According to r2SCAN+U, FeV2O6 (space group P-1) has a largest spin moment within a sphere of 3.44 μB. At the r2SCAN level, Zn3B7O13F boracite shows a highest phonon frequency of 1432 cm-1, a highest longitudinal phonon frequency at gamma of 1432 cm-1, a mean phonon frequency of 620 cm-1, a Debye temperature of the mean phonon frequency of 1189 K, a widest phonon gap of 157 cm-1 and a zero point energy of 115.2 meV/atom. According to r2SCAN, Al1 Ga1 N2 (space group P3m1, No. 156) has a strongest Raman line of 576 cm-1, a strongest Raman line percent of area of 33, a strongest Raman line efficiency of 47 ×10⁻⁹ per cm per sr, a total Raman efficiency of 140 ×10⁻⁹ per cm per sr and a mean electronic permittivity of 4.76. Measurements on Al0.5Ga0.5N (alloy, P63mc) find an electronic permittivity of 4.4 (film, in the basal plane, infrared ellipsometry). According to r2SCAN, Ag1 Ge4 Pd2 (space group R-3m, No. 166) has a mean Bader charge (Pd) of -0.56 e, a mean Bader charge (Ag) of -0.05 e and a mean Bader charge (Ge) of 0.29 e.